Simulation summary

We ran r2SCAN on a (20-21) slab of Ti3Zr in P6_3/mmc, no. 194 and found that its surface energy σ is 2.0 J m-2. When KGaAl2SnP4 in P3m1 (temperature: 300) is calculated with Boltzmann equation in PET-MAD, on a structure that the potential relaxed and DFT didn't, the orientationally averaged κph at T = 300 K from the BTE with MLIP force constants is 9.31 W m-1 K-1, the κL along the highest-κL direction (BTE, MLIP, 300 K) is 12.61 W m-1 K-1, the lowest directional lattice thermal conductivity at 300 K from the Boltzmann transport equation with a machine-learning interatomic potential is 2.71 W m-1 K-1, the max-to-min anisotropy ratio of the phonon thermal conductivity at 300 K from BTE calculations with a machine-learned force field is 4.66, the direction-averaged LTC in the isotopically pure limit at 300 K (MLP-based phonon BTE) is 9.67 W m-1 K-1 and the mode-averaged relative phonon linewidth ⟨Γ/ω⟩ (MLFF + BTE, 300 K) is 0.68 %. We ran MGGAC on Ni2Pd in P-3m1, no. 164 and found that its total magnetic moment per atom is 0.6 μB per atom. When SrP3 in C2/m, no. 12 (temp. 600 K) is calculated with r2SCAN, the lattice thermal conductivity κL is 1.4 W m-1 K-1, the κL (isotopically pure) is 1.4 W m-1 K-1, the κL at 100 nm grain size is 1.1 W m-1 K-1, the phonon thermal diffusivity Dph is 0.79 mm²/s, the CV is 1.78 MJ/(m³ K) and the Cv-weighted anharmonic phonon linewidth as % of frequency is 3.3. We ran HSE06 on a random alloy of Ni0.917Mg0.083Ta2O6 in P42/mnm and found that its calculated band gap is 4.4 eV. We ran HSE06 on Cd2B2O5 in P-1 and found that its calculated smallest direct band-gap energy Eg,dir is 4.38 eV and its calculated band gap including spin-orbit coupling is 4.36 eV. We ran HSE06 with spin–orbit coupling on electrons in half-Heusler ZrNiSn in F-43m and found that its (PF/τ)_max (300 K) is 13 ×10¹⁰ W/(m K² s), its (PF/τ)_max (600 K) is 36 ×10¹⁰ W/(m K² s) and its (PF/τ)_max (900 K) is 62 ×10¹⁰ W/(m K² s). When Ni2Sr3O6 in I4/mmm, no. 139 is calculated with r2SCAN+U, the main component Vzz of the EFG tensor at Ni is 0.39 ×10²¹ V/m², the η of the EFG at Ni is 0.00, the magnitude of the Ni quadrupole coupling constant is 1.54 MHz and the Ni NQR frequency ν_NQR (highest line) is 0.771 MHz. When Al10Fe2Th in Cmcm, no. 63 is calculated with r2SCAN, the bulk modulus K is 101 GPa. When SnIn2Mg5 in Immm, no. 71 is calculated with r2SCAN, the density of states at the Fermi energy including spin-orbit interaction is 0.36 per eV per atom. When Hg7Se6Te in R3m (at 2 GPa) is calculated with PBEsol, the volume per atom is 29 Å^3/atom. We ran r2SCAN+U on Pd3FeO6 in Cmmm, no. 65 and found that its E_f is -0.9 eV atom⁻¹. When FeNb2 in P-3m1, no. 164 (pressure: 2.5 GPa) is calculated with SevenNet-l3i5 (machine-learned potential) (remark: doubtful: it relaxed to a cell whose proportions differ from the given one's by over 8%), the volume per atom is 15 Å^3/atom. We ran r2SCAN+rVV10 with HSE06 band edges on Ta substituting for In in indium(III) arsenide (under the most favorable growth conditions for the defect) (remark: further charges may be stable) and found that its formation energy at the VBM for charge state +2 is 1.56 eV and its formation energy at the VBM for charge state +1 is 1.92 eV. When the Pt 4f core level of Sr2PtGe3 in Fmmm (reference: platinum, in space group 225) is calculated with r2SCAN, the BE relative to EF is 71.53 eV, the ΔBE is 0.46 eV, the ΔBE (initial-state contribution) is -0.28 eV and the relaxation contribution to the binding energy shift is 0.73 eV. When AgPd3Ti2 in P4/mmm, no. 123 is calculated with r2SCAN, the 3d-projected local density of states at the Fermi level per eV per titanium atom is 1.65, the 4d-projected local density of states at the Fermi level per eV per palladium atom is 0.30 and the 4d-projected local density of states at the Fermi level per eV per silver atom is 0.033. When Y5Sn2Sb2 in Cmce is calculated with r2SCAN+rVV10, the density of states at the Fermi energy including spin-orbit interaction is 0.58 per eV per atom. We ran r2SCAN on CrB-type molybdenum monoboride and found that its E_f is -0.5 eV atom⁻¹. Experiment gives MoB (I41/amd) a formation enthalpy of -103.9 kJ/mol (powder, 298 K). We ran HSE06 on YNi12 in I4/mmm and found that its maximum local spin moment is 0.951 μB. When rhombohedral Pt2Te3(0001) deposited on cubic Lu2O3(110) is calculated with r2SCAN+rVV10 (remark: this method failed a lab check: work of separation), the W_sep is 0.509 J m-2. We ran r2SCAN on calcium tungsten oxide in P2/c, no. 13 (+0.8% biaxial strain parallel to (100)) and found that its unit-cell parameter a is 5.129 Å, its b-axis lattice constant is 5.760 Å, its lattice parameter c is 5.230 Å, its crystal density is 6.203 g cm⁻³, its nearest-neighbor distance averaged over all atoms is 1.908 Å and its shortest O–X distance (X in the first shell) is 1.779 Å. When unstrained CaWO4 (I41/a) is measured, the density is 6.12 g/cm³ (293 K). We ran r2SCAN+rVV10 shifted to the HSE06 gap on C8H8N2S in P-1, no. 2 and found that its index of refraction at 589 nm along a principal axis tilted 29° from b is 1.60, its index of refraction at 47° to the a-axis for a wavelength of 589 nm is 1.99 and its refractive index at 43° from [001] at a wavelength of 589 nm is 2.43. When YMg11Ni in C2/m is calculated with r2SCAN, the intraband plasma frequency is 4.38 eV, the Fermi velocity vF (rms) is 5.54 ×10⁵ m/s, the ρ·λ is 15.5 ×10⁻¹⁶ Ω m², the lowest plasma frequency ωp is 4.26 eV, the largest intraband plasma frequency is 4.58 eV and the product of bulk resistivity and mean free path (ρ0λ) along the optimal axis is 15.0 ×10⁻¹⁶ Ω m². When C15H13ClN4O4 in P-1 is calculated with r2SCAN+rVV10, the hull distance is 461 meV/atom, the crystal binding energy relative to isolated atoms is 4.85 eV atom⁻¹ and the crystal density is 1.57 g cm⁻³. We ran HSE06 on NbLi8O6 in P-1, no. 2 and found that its calculated smallest direct band-gap energy Eg,dir is 2.04 eV. When C16H19NO3S in P21 is calculated with r2SCAN+rVV10, the hull distance is 184 meV/atom, the crystal binding energy relative to isolated atoms is 4.79 eV atom⁻¹ and the crystal density is 1.44 g cm⁻³. When wolframite-type manganese(II) tungstate is calculated with B3LYP (remark: of the electrons alone, at long wavelengths), the refr. index is 2.17 and the birefringence Δn is 0.164. As measured, MnWO4 (P2/c) has a refractive index of 2.22 (huebnerite, at 589 nm) and a size of the birefringence of 0.13 (hübnerite, single crystal, at 589 nm). We ran r2SCAN on Ba5CaMg4 in P4/mmm and found that its E_f is 0.0 eV atom⁻¹. We ran HSE06 with spin–orbit coupling on holes in Cu2O in Fd-3m and found that its maximum PF/τ at 300 K with a Seebeck coefficient of at least 100 μV/K in magnitude is 6.3 ×10¹⁰ W/(m K² s). When the Sn self-interstitial in SnYF7 in P2_1/c, no. 14 is calculated with r2SCAN with HSE06 band edges (remark: further charges may be stable), the (+4/+2) transition level above the valence band is 1.73 eV, the (+4/+2) transition level below the conduction band is 5.94 eV, the (+2/0) transition level above the valence band is 4.96 eV and the (+2/0) transition level below the conduction band is 2.71 eV. We ran r2SCAN+U on In3CeCl6 in P2_1/c, no. 14 and found that its E_f is -1.6 eV atom⁻¹. When Sn2Pb5Te7 in Immm, no. 71 (Immm-type order, 29% pairs of dissimilar atoms) is calculated with GFN1-xTB (tight binding), the ΔE relative to the Immm ordered structure (48% unlike pairs) is 15.69 meV/atom.